Simulation summary

RhNiYLa in Amm2
functional: r2SCAN
imaginary part of the interband dielectric function at 0.5 eV: 37
imaginary part of the interband dielectric function at 0.75 eV: 31
imaginary part of the interband dielectric function at 1 eV: 35
imaginary part of the interband dielectric function at 1.25 eV: 27
imaginary part of the interband dielectric function at 1.5 eV: 28
imaginary part of the interband dielectric function at 2 eV: 23

IrSrP in P2₁3
functional: r2SCAN
electron-phonon resistivity at 300 K: 41 μΩ-cm

PtZr₄ in I4/mmm
functional: r2SCAN
imaginary part of the interband dielectric function at 0.5 eV: 118
imaginary part of the interband dielectric function at 0.75 eV: 56
imaginary part of the interband dielectric function at 1 eV: 49
imaginary part of the interband dielectric function at 1.25 eV: 37
imaginary part of the interband dielectric function at 1.5 eV: 28
imaginary part of the interband dielectric function at 2 eV: 21

C₆H₁₄Cl₂Na₂O₉S₂ in C2/c
functional: r²SCAN+rVV10
volume per atom: 11 A^3/atom
expt.: volume 11.29 Å³/atom (293 K, diffraction)

Cd₂GeSiP₄ in I4̄
functional: Boltzmann equation in r²SCAN
relative coherence contribution to the lattice thermal conductivity at 300 K (BTE, r2SCAN): 0.43 %
κph anisotropy (most conductive over least conductive direction) at T = 300 K in r2SCAN: 1.08
minimum over directions of the r2SCAN lattice thermal conductivity (LTC) at 300 K: 12.36 W/(m K)
mean relative phonon linewidth at 300 K (r2SCAN): 0.9 %
average lattice thermal conductivity at 300 K from the Boltzmann transport equation with r2SCAN: 13.00 W/(m K)

Pt₄Rh₃Ru₃Ge₂ in P3m1
functional: r²SCAN+rVV10
volume per atom: 14 A^3/atom

C2H6BaN8O4 in C2/c
functional: r²SCAN+rVV10
Vzz(Ba): -3.82 ×10²¹ V/m²
asymmetry parameter η of the Ba EFG tensor: 0.40
unsigned quadrupole coupling constant (QCC) of Ba: 21.8 MHz
highest nuclear quadrupole resonance frequency of barium: 11.2 MHz
Vzz(C): 1.52 ×10²¹ V/m²
asymmetry parameter η of the C EFG tensor: 0.88

Si₇C in P4̄3m
functional: r2SCAN
specific heat (300 K): 0.727 J g⁻¹ K⁻¹

Zr4Mo3 in P6/mmm
functional: r2SCAN
bare conduction-electron plasma energy Ep: 4.26 eV
lowest of the three principal unscreened plasma energies: 3.64 eV
lowest volume plasmon energy Ep: 10.03 eV
−ε1/ε2 at 633 nm: 0.20
opaque-surface solar absorptance α_sol: 34 %
luminous transmittance of a 10 nm thick film: 14 %

Pd₃Pb contact on Si(001)
functional: r2SCAN
interfacial energy γ: -0.64 J/m2

C11b AlCr₂ in I4/mmm, +1.6% biaxial strain in the (110) plane
functional: MACE-MPA-0 (machine-learned potential)
lowest ω_opt(Γ) (< 0 if imaginary): 165.5 cm-1

CdYCsTe₃ in Cmcm
functional: r²SCAN with spin–orbit coupling
valence-band spin-splitting energy: 0.00 meV
valence-band spin-splitting coefficient α: 0.00 eV Å
conduction-band spin splitting Δc: 0.00 meV
spin-splitting coefficient αCB: 0.00 eV Å